We ran DFT (r2SCAN) on tetragonal Mg₃Pt₂Hg intermetallic (P4/mmm, #123) and found that its hull distance is 4 meV per atom, its E_coh is 3.51 eV per atom, its total density of states (TDOS) at E_F is 0.26 per eV per atom, its Sommerfeld parameter γ from the bare DOS at E_F is 3.72 mJ/(mol K²), its theoretical density is 10.73 g cm⁻³ and its formation enthalpy with spin-orbit coupling is -0.674 eV per atom.
When Na3Mn2TiS6 (C2/m) is calculated with DFT (r2SCAN), the hull distance is 11 meV per atom, the E_coh is 3.99 eV per atom, the total density of states (TDOS) at E_F is 0.20 per eV per atom, the Sommerfeld parameter γ from the bare DOS at E_F is 5.8 mJ/(mol K²) and the theoretical density is 3.10 g cm⁻³.
We ran DFT (r2SCAN) on Sr3Cu2Zn9 (Immm) and found that its hull distance is 45 meV per atom, its E_coh is 2.08 eV per atom, its total density of states (TDOS) at E_F is 0.46 per eV per atom, its Sommerfeld parameter γ from the bare DOS at E_F is 15.1 mJ/(mol K²) and its theoretical density is 5.76 g cm⁻³.
When monoclinic S12 Sb5 Ta2 (C2/m, #12) is calculated with r2SCAN+rVV10, the hull distance is 109 meV per atom, the E_coh is 4.05 eV per atom, the total density of states (TDOS) at E_F is 0.18 per eV per atom, the Sommerfeld parameter γ from the bare DOS at E_F is 8.0 mJ/(mol K²), the theoretical density is 5.03 g cm⁻³ and the formation enthalpy with spin-orbit coupling is -0.481 eV per atom.
We ran r2SCAN+rVV10 on monoclinic rubidium niobium bromide (Rb₂NbBr₈) (C2/m, #12) and found that its hull distance is 127 meV per atom, its E_coh is 3.03 eV per atom, its total density of states (TDOS) at E_F is 0.18 per eV per atom, its Sommerfeld parameter γ from the bare DOS at E_F is 4.7 mJ/(mol K²) and its theoretical density is 3.48 g cm⁻³.
We ran DFT (r2SCAN) on orthorhombic copper zirconium titanium sulfide (CuZrTiS₄) (Imma, #74) and found that its hull distance is 5 meV per atom, its E_coh is 5.17 eV per atom, its total density of states (TDOS) at E_F is 0.44 per eV per atom, its Sommerfeld parameter γ from the bare DOS at E_F is 7.28 mJ/(mol K²) and its theoretical density is 4.13 g cm⁻³.
We ran DFT (r2SCAN) on MgAgAu (Imm2) and found that its hull distance is 72 meV per atom, its E_coh is 3.00 eV per atom, its total density of states (TDOS) at E_F is 0.29 per eV per atom, its Sommerfeld parameter γ from the bare DOS at E_F is 2.07 mJ/(mol K²), its theoretical density is 10.37 g cm⁻³ and its formation enthalpy with spin-orbit coupling is -0.338 eV per atom.
We ran DFT (r2SCAN) on orthorhombic tricopper arsenide (Cu3As) (Pmmn, #59) and found that its hull distance is 61 meV per atom, its E_coh is 3.58 eV per atom, its total density of states (TDOS) at E_F is 0.19 per eV per atom, its Sommerfeld parameter γ from the bare DOS at E_F is 1.80 mJ/(mol K²) and its theoretical density is 8.60 g cm⁻³. Experimentally, Cu3As (cubic, I-43d) has a density of 8 g/cm³.
We ran DFT (r2SCAN) on PbTcO3 (Fd-3m) and found that its hull distance is 35 meV per atom, its E_coh is 5.00 eV per atom, its total density of states (TDOS) at E_F is 0.20 per eV per atom, its Sommerfeld parameter γ from the bare DOS at E_F is 2.40 mJ/(mol K²), its theoretical density is 8.41 g cm⁻³ and its formation enthalpy with spin-orbit coupling is -1.430 eV per atom.
We ran r2SCAN+rVV10 on orthorhombic neptunium tin sulfide (NpSn₂S₄) (Cmmm, #65) and found that its hull distance is 112 meV per atom, its E_coh is 4.45 eV per atom, its total density of states (TDOS) at E_F is 0.08 per eV per atom, its Sommerfeld parameter γ from the bare DOS at E_F is 1.26 mJ/(mol K²), its theoretical density is 5.27 g cm⁻³ and its formation enthalpy with spin-orbit coupling is -0.988 eV per atom.
We ran DFT (r2SCAN) on monoclinic La4 O2 Se3 (C2/m, #12) and found that its hull distance is 85 meV per atom, its E_coh is 6.03 eV per atom, its total density of states (TDOS) at E_F is 0.36 per eV per atom, its Sommerfeld parameter γ from the bare DOS at E_F is 7.65 mJ/(mol K²) and its theoretical density is 6.34 g cm⁻³.
We ran DFT (r2SCAN) on orthorhombic Sc₆Ir₅In intermetallic (Immm, #71) and found that its hull distance is 49 meV per atom, its E_coh is 6.17 eV per atom, its total density of states (TDOS) at E_F is 0.20 per eV per atom, its Sommerfeld parameter γ from the bare DOS at E_F is 5.8 mJ/(mol K²), its theoretical density is 10.73 g cm⁻³ and its formation enthalpy with spin-orbit coupling is -0.970 eV per atom.
When CaSn4 (Imma) is calculated with DFT (r2SCAN), the hull distance is 104 meV per atom, the E_coh is 3.25 eV per atom, the total density of states (TDOS) at E_F is 0.43 per eV per atom, the Sommerfeld parameter γ from the bare DOS at E_F is 5.10 mJ/(mol K²), the theoretical density is 6.23 g cm⁻³ and the formation enthalpy with spin-orbit coupling is -0.222 eV per atom.
We ran DFT (r2SCAN) on cubic TiCoPdSn intermetallic (F4̄3m, #216) and found that its hull distance is 97 meV per atom, its E_coh is 4.60 eV per atom, its total density of states (TDOS) at E_F is 0.49 per eV per atom, its Sommerfeld parameter γ from the bare DOS at E_F is 4.64 mJ/(mol K²), its theoretical density is 8.88 g cm⁻³ and its formation enthalpy with spin-orbit coupling is -0.403 eV per atom.
When rhombohedral gold titanium sulfide (AuTi₃S₆) (R3̄, #148) is calculated with DFT (r2SCAN), the hull distance is 83 meV per atom, the E_coh is 4.79 eV per atom, the total density of states (TDOS) at E_F is 0.35 per eV per atom, the Sommerfeld parameter γ from the bare DOS at E_F is 8.2 mJ/(mol K²), the theoretical density is 4.63 g cm⁻³ and the formation enthalpy with spin-orbit coupling is -1.262 eV per atom.
When orthorhombic SrMg₅Sn₃ intermetallic (Cmcm, #63) is calculated with DFT (r2SCAN), the hull distance is 52 meV per atom, the E_coh is 2.58 eV per atom, the total density of states (TDOS) at E_F is 0.08 per eV per atom, the Sommerfeld parameter γ from the bare DOS at E_F is 1.80 mJ/(mol K²), the theoretical density is 3.84 g cm⁻³ and the formation enthalpy with spin-orbit coupling is -0.346 eV per atom.
We ran r2SCAN+rVV10 on rhombohedral uranium antimonide (USb) (R3̄m, #166) and found that its hull distance is 0.0 meV per atom, its E_coh is 5.06 eV per atom, its total density of states (TDOS) at E_F is 0.29 per eV per atom, its Sommerfeld parameter γ from the bare DOS at E_F is 1.38 mJ/(mol K²), its theoretical density is 9.64 g cm⁻³ and its formation enthalpy with spin-orbit coupling is -0.644 eV per atom. In experiments on USb (Fm-3m), the cohesive energy is 930 kJ/mol (heats of formation) and the formation enthalpy is -138.5 kJ/mol (298.15 K, direct reaction calorimetry). In experiments on USb (NaCl type, Fm-3m), the density is 9.98 g/cm³.
We ran DFT (r2SCAN) on YPt6Cu6 (Immm) and found that its hull distance is 48 meV per atom, its E_coh is 5.13 eV per atom, its total density of states (TDOS) at E_F is 0.32 per eV per atom, its Sommerfeld parameter γ from the bare DOS at E_F is 9.8 mJ/(mol K²), its theoretical density is 14.57 g cm⁻³ and its formation enthalpy with spin-orbit coupling is -0.373 eV per atom.
When Heusler Co2TiSn (Fm-3m) is calculated with DFT (r2SCAN), the hull distance is 0.0 meV per atom, the E_coh is 4.72 eV per atom, the total density of states (TDOS) at E_F is 0.21 per eV per atom, the Sommerfeld parameter γ from the bare DOS at E_F is 2.00 mJ/(mol K²), the theoretical density is 8.50 g cm⁻³ and the formation enthalpy with spin-orbit coupling is -0.372 eV per atom. Measurements on it find a density of 8.49 g/cm³ (AlCu2Mn type, X-ray density) and a formation enthalpy of -154 kJ/mol (powder, 298 K, high-temperature direct synthesis calorimetry).
When MgZr5In6 (C2/m) is calculated with DFT (r2SCAN), the hull distance is 25 meV per atom, the E_coh is 4.10 eV per atom, the total density of states (TDOS) at E_F is 0.50 per eV per atom, the Sommerfeld parameter γ from the bare DOS at E_F is 14.0 mJ/(mol K²) and the theoretical density is 7.41 g cm⁻³.
When monoclinic lanthanum gold silicide (LaAuSi₃) (P2/m, #10) is calculated with DFT (r2SCAN), the hull distance is 96 meV per atom, the E_coh is 4.77 eV per atom, the total density of states (TDOS) at E_F is 0.22 per eV per atom, the Sommerfeld parameter γ from the bare DOS at E_F is 2.60 mJ/(mol K²), the theoretical density is 6.94 g cm⁻³ and the formation enthalpy with spin-orbit coupling is -0.515 eV per atom.
We ran DFT (r2SCAN) on trigonal P2 Sc3 Se1 (P3̄m1, #164) and found that its hull distance is 9 meV per atom, its E_coh is 5.38 eV per atom, its total density of states (TDOS) at E_F is 0.24 per eV per atom, its Sommerfeld parameter γ from the bare DOS at E_F is 3.42 mJ/(mol K²) and its theoretical density is 3.95 g cm⁻³.
We ran DFT (r2SCAN) on CaYS2 (P63/mmc) and found that its hull distance is 73 meV per atom, its E_coh is 5.32 eV per atom, its total density of states (TDOS) at E_F is 0.34 per eV per atom, its Sommerfeld parameter γ from the bare DOS at E_F is 3.24 mJ/(mol K²) and its theoretical density is 3.63 g cm⁻³.
When cubic CaAu₆In intermetallic (Pm3̄, #200) is calculated with DFT (r2SCAN), the hull distance is 93 meV per atom, the E_coh is 3.44 eV per atom, the total density of states (TDOS) at E_F is 0.28 per eV per atom, the Sommerfeld parameter γ from the bare DOS at E_F is 5.20 mJ/(mol K²), the theoretical density is 14.19 g cm⁻³ and the formation enthalpy with spin-orbit coupling is -0.303 eV per atom.